First-principles data

| formula | space group | system | measured | theory | result |
|---|---|---|---|---|---|
| Ruddlesden–Popper K₂SrTa₂O₇ | - | - | band gap = 3.8 eV (powder, diffuse reflectance) | DFT-HSE06 | theoretical direct band gap 4.10 eV; theoretical electronic band gap Eg with SOC included 3.61 eV; theoretical lowest direct bandgap including spin-orbit interaction 4.02 eV |
| Na3As | P63/mmc | interstitial H | - | r²SCAN with HSE06 band edges | (0/+) defect level above the top of the valence band 0.73 eV; (0/+) defect level below the bottom of the conduction band 0.01 eV |